{"formula": "Cs2U3PuO12", "sg": "R-3m", "xc": "r²SCAN+U", "μ_0M_s [T]": 0.13}
{"formula": "orthorhombic perovskite strontium zirconate", "sg": "Pnma", "experiment": "volume 13.79 Å³/atom (diffraction)", "xc": "r²SCAN", "mean atomic volume [Å^3/atom]": 13.9}
{"formula": "ScGe", "sg": "Pnma", "xc": "r²SCAN", "G-modulus [GPa]": 68.9, "modulus of elasticity [GPa]": 167, "lateral contraction ratio ν": 0.21, "volumetric mass density [g/cc]": 5.13, "incompressibility K [GPa]": 97.6, "universal anisotropy index A^U": 0.23}
{"formula": "cubic Fr2LiDyI6", "sg": "Fm-3m", "xc": "r²SCAN+rVV10 shifted to the HSE06 gap", "photon energy at which the direct absorption coefficient reaches 10 μm⁻¹ [eV]": 4.44, "linear absorption coefficient (direct transitions, 589 nm) [per μm]": 0.00, "ideal solar conversion efficiency of a 0.5 micron thick PV cell without phonon-assisted absorption [%]": 0.0}
{"formula": "trigonal Ga2Al4N3As3", "sg": "P3m1", "case": "Si_{Al} (next to 4 As), 1 in every 12 substituted", "xc": "r²SCAN+SOC", "energy of substitution [eV]": 1.12}
{"formula": "orthorhombic Mn2Ru3Ga", "sg": "Cmmm", "case": "Ru-99 Moessbauer spectrometry", "xc": "r²SCAN", "average isomer shift relative to Ru metal [mm/s]": -0.27}
{"formula": "SrTiO3(100)/La4Ti3O12(10-14)", "xc": "r²SCAN+rVV10", "W_sep [J/m2]": 1.52, "shortest interfacial contact distance [angstrom]": 1.86, "dipole potential step across the interface [eV]": 1.28}
{"formula": "Na4UZr3Te8", "sg": "R-3m", "xc": "r²SCAN+rVV10", "net spin moment [μ_B/atom]": 0.00}